DFT results

According to r²SCAN, MnP-type iron monophosphide (Pnma, no. 62) has a slope of ln(magnetic moment) vs. ln(volume) of 3.67 and an inverse volume compressibility of 166 GPa. In experiments on it, the bulk modulus is 205 GPa (MnP-type orthorhombic, high-pressure diffraction).
At the PBEsol level, ordered CdS0.6Te0.4 (R3m, no. 160) shows a C44 of 12.91 GPa, a ν_H of 0.362, a longitudinal sound speed in the polycrystalline material of 3.631 km/s, a transverse acoustic velocity v_T in polycrystalline form of 1.687 km/s and an elastic Debye temperature θ_D of 185.8 K.
At the r2SCAN+rVV10 level, MnSeF (P3m1, no. 156) shows a distance between the nearest manganese and fluorine atoms of 2.16 Å and a distance between the nearest manganese and selenium atoms of 2.51 Å.
At the r²SCAN level, Y2Mg2Ni15 (R-3m) shows an yttrium electric field gradient (V_zz) of 6.14 ×10²¹ V/m², an electric field gradient asymmetry η at the yttrium nucleus of 0.00, a magnesium electric field gradient (V_zz) of 2.08 ×10²¹ V/m², an electric field gradient asymmetry η at the magnesium nucleus of 0.00, an unsigned quadrupole coupling constant (QCC) of Mg of 10.0 MHz and a highest ν_NQR(Mg) of 3.00 MHz.